Simulation summary

compound & space group & system & functional & remark & result & experiment \\
\hline
B$_2$AsN & P$\bar{4}$m2 & - & GFN1-xTB (tight binding) & - & energy relative to the composition-weighted average of BN and BAs in their F$\bar{4}$3m forms 631.8 meV per atom & - \\
CdBiO$_2$Br & I4mm & - & r²SCAN+rVV10 & - & ρ$_{calc}$ 7.66 g/cm3; E$_{compound}$ − E$_{competing}$ phases 46 meV per atom; cohesive energy 3.45 eV/atom & - \\
cerium nickel nitride Ce$_2$NiN$_3$ & Immm & - & DFT-r2SCAN & - & bulk modulus B$_0$ 195 GPa & - \\
GeSnSSe & R3m & - & DFT (LDA) & - & formation energy -0.35 eV/atom & - \\
NaSbF$_6$ & Fm$\bar{3}$m & 3 GPa & DFT-PBEsol & without LO-TO splitting & ω$_{max}$(Γ) 664 1/cm & - \\
Ta$_2$CAs & P6$_3$/mmc & - & DFT-r2SCAN & - & formation energy -0.67 eV/atom & - \\
BeNaBO$_3$ & Cc & - & r²SCAN+rVV10 & - & magnetic moment per atom 0.00 μ_B/atom & - \\
W$_4$Ta$_2$C$_5$N & Cm & - & DFT-PBEsol & - & formation energy -0.36 eV/atom & - \\
iridium lead bismuth bromide IrPbBi$_3$Br$_2$ & C2/m & - & DFT-PBE & - & formation energy -0.36 eV/atom & - \\
NaAcPb2 & Fm-3m, no. 225 & - & r²SCAN+rVV10 & - & ρ$_{calc}$ 8.65 g/cm3; E$_{compound}$ − E$_{competing}$ phases 85 meV per atom; cohesive energy 3.23 eV/atom; total DOS at the Fermi energy 0.54 per eV per atom & - \\
ScAgP$_2$S$_6$ & P$\bar{3}$1c & - & the Bethe-Salpeter equation (on r²SCAN's bands) & - & Bethe-Salpeter binding energy E$_b$ of the first singlet exciton 0.399 eV; energy of the first bright exciton relative to the lowest singlet exciton 142 meV; energy difference ΔE between the first non-dark singlet state and the lowest singlet state 1 meV; energy of the lowest singlet exciton relative to the lowest triplet 98.9 meV & - \\
NbNaB$_2$O$_6$ & Cc & - & DFT-r2SCAN & - & atomic volume 13.5 Å³/atom & - \\
Cs2Po & P-62m & - & DFT-HSE06 & - & computed lowest direct bandgap 1.88 eV & - \\
InGaN2 & P3m1 & (11-20) surface, 8.4 Å film & PBE+D4 & - & computed band gap E$_g$ 0.77 eV & In0.5Ga0.5N (alloy, wurtzite, P63mc): band gap = 1.75 eV (film, 295 K, optical absorption) \\
lithium iron titanium oxide LiFeTiO$_4$ & Imma & - & DFT-r2SCAN & - & largest atomic magnetic moment 3.87 μB; magnetic polarization J 0.00 T; lowest energy among non-FM spin configurations, referenced to FM -44 meV per magnetic atom & LiFeTiO4 (spinel, Fd-3m): saturation moment per atom = 0.02 μB (quenched from 1000 °C) \\
BeSe$_2$O$_5$ & C2 & - & r²SCAN+rVV10 & - & ρ$_{calc}$ 3.73 g/cm3; cohesive energy 4.27 eV/atom & - \\